{"compound": "boron-doped silicon grown at 1200 °C with a dopant concentration of 10^20.5 cm⁻³", "method": "VASP (PBEsol)", "remark": "in holes, at the solubility limit", "log10 of the maximum achievable doping in cm⁻³": 20.22}
{"compound": "Bi4SeS5", "space_group": "Pm", "system": "sheet, 1 layer", "method": "r2SCAN+D4", "cleavage energy [J m-2]": 0.24}
{"compound": "HfMoTi₂N₄", "space_group": "P4mm, tetragonal", "method": "DFT-PBE", "mean density of states in a window of roughly ±0.2 eV centred on E_F [states/eV per atom]": 0.500}
{"compound": "Ba₃Ge₂C₆H₃", "space_group": "R3m, rhombohedral", "method": "DFT-PBEsol", "magnetic moment [μ_B/atom]": 0.00}
{"compound": "Lu₂Y₃Si₃", "space_group": "P6₃/mcm, hexagonal", "method": "DFT-r2SCAN", "magnetic moment [μ_B/atom]": 0.00}
{"compound": "forsterite (dimagnesium silicate)", "space_group": "Pnma, orthorhombic", "system": "P = 3 GPa", "method": "HSE06@PBE", "theoretical minimum direct band gap [eV]": 6.796, "experiment": "Mg2SiO4 (forsterite, Pnma) at ambient pressure: band gap = 7.8 eV"}
{"compound": "Rb2MnCl4", "space_group": "I4/mmm", "method": "r2SCAN+rVV10", "mass per unit volume [g/cm^3]": 3.06, "energy above the lowest-energy combination of other phases [meV/atom]": -3, "cohesive energy (E_coh) [eV per atom]": 3.56, "experiment": "density = 2.96 g/cm³ (K2NiF4 type, pycnometry)"}
{"compound": "caesium silver antimony chloride double perovskite", "system": "+2.4% equibiaxial strain in (111)", "method": "DFT-r2SCAN", "a-axis length [Å]": 10.78, "mass per unit volume [g/cm^3]": 3.761, "mean nearest-neighbor separation [Å]": 2.885, "d_min(Ag–first shell) [Å]": 2.729, "maximum first-shell bond length around silver [Å]": 2.729, "relative change in the (111) interplanar spacing [%]": -2.495, "experiment": "unstrained Cs2AgSbCl6 (Fm-3m): a = 10.713 Å (powder X-ray diffraction)"}
{"compound": "InAl₂N₃", "space_group": "I4̄m2, tetragonal", "system": "-4.5% equibiaxial strain in (001)", "method": "optB88-vdW", "remark": "doubtful", "harmonic mean of the directional hole effective masses [m0]": 1.148}
{"compound": "tetragonal Na3PS4", "space_group": "P-421c", "method": "r2SCAN+rVV10", "max. k_t² [%]": 5.7, "maximum longitudinal piezoelectric constant e_33 [C/m²]": 0.42, "d_h [pC/N]": 0.0}
{"compound": "LiBGeSe4", "space_group": "I-4", "method": "PET-OMat-S+D3(BJ) (machine-learned potential)", "frequency of the lowest Γ-point optical mode (negative values denote imaginary frequencies) [cm^-1]": 71.44, "lattice thermal conductivity at 300 K, averaged over x, y and z [W/(m K)]": 4.490, "lattice thermal conductivity perpendicular to the c axis at 300 K [W/(m K)]": 4.114, "c-axis lattice thermal conductivity at 300 K [W/(m K)]": 5.242, "average lattice thermal conductivity of the isotopically pure crystal at 300 K [W/(m K)]": 4.605}
{"compound": "cubic tripotassium antimonide", "space_group": "Fm3̄m, cubic", "method": "DFT-PBEsol", "frequency of the lowest Γ-point optical mode (negative values denote imaginary frequencies) [cm^-1]": 63.63}
{"compound": "BiMn₂O₆", "space_group": "C2/m, monoclinic", "method": "r2SCAN+U", "mass per unit volume [g/cm^3]": 6.57, "energy above the lowest-energy combination of other phases [meV/atom]": 65, "Fermi-level density of states [per eV per atom]": 0.12}
{"compound": "C15 ZrMo2", "space_group": "Fd-3m", "method": "DFT-PBE", "average volume per atom [Å^3/atom]": 18.5, "experiment": "volume = 18.20 Å³/atom (diffraction)"}
{"compound": "YAgTe₂", "space_group": "Fd3̄m, cubic", "method": "DFT-HSE06", "theoretical smallest direct band-gap energy E_g,dir [eV]": 1.88}
{"compound": "PtAl5", "space_group": "P4/mmm", "system": "on the lattice of NiAl5", "method": "DFT-PBEsol", "mean density of states in a window of roughly ±0.2 eV centred on E_F [states/eV per atom]": 0.367}
{"compound": "IrPtBe2", "space_group": "Fm-3m", "method": "DFT-PBE", "mass per unit volume [g/cm^3]": 15.07, "energy above the lowest-energy combination of other phases [meV/atom]": -55, "cohesive energy (E_coh) [eV per atom]": 5.78, "Fermi-level density of states [per eV per atom]": 0.19}
{"compound": "BAs-based alloy (BP fraction: 40%, dopant: Be, doping level: 10^19/cm³, growth temp.: 900 °C, anion share: 0.5)", "method": "VASP (PBEsol)", "log₁₀(p/cm⁻³)": 19.00, "acceptor depth [eV]": 0.0556, "base-10 logarithm of the equilibrium solubility in cm⁻³": 19.58, "chemical-potential supersaturation [eV]": -0.248}
{"compound": "CsCl-type ruthenium monoaluminide", "method": "vdW-DF-cx", "mean density of states in a window of roughly ±0.2 eV centred on E_F [states/eV per atom]": 0.780, "mean Fermi velocity ⟨v_F⟩ [10⁵ m/s]": 5.644, "Drude ħω_p (rms average over x, y and z) [eV]": 7.803, "direction-averaged resistivity scaling figure of merit (ρ_0λ) [10⁻¹⁶ Ω m²]": 5.610}
{"compound": "Cu3Au-type Pt₃Zn", "method": "DFT-r2SCAN", "enthalpy of formation [eV per atom]": -0.36}
{"compound": "tungsten(VI) dioxydiiodide", "space_group": "C2/c, monoclinic", "method": "r2SCAN+rVV10", "average volume per atom [Å^3/atom]": 24.5}
{"compound": "cubic GdNiSb", "method": "DFT-r2SCAN", "shear elastic modulus [GPa]": 57, "Young's modulus [GPa]": 142}
{"compound": "β-trilithium antimonide", "system": "uniaxial [110] strain of +1.6%, laterally clamped", "method": "PBE0@PBE", "theoretical energy band gap [eV]": 1.75, "experiment": "unstrained Li3Sb (β, Fm-3m): band gap = 1.25 eV"}
{"compound": "HfTiN", "space_group": "Cmmm, orthorhombic", "method": "DFT-PBE", "average volume per atom [Å^3/atom]": 14.0}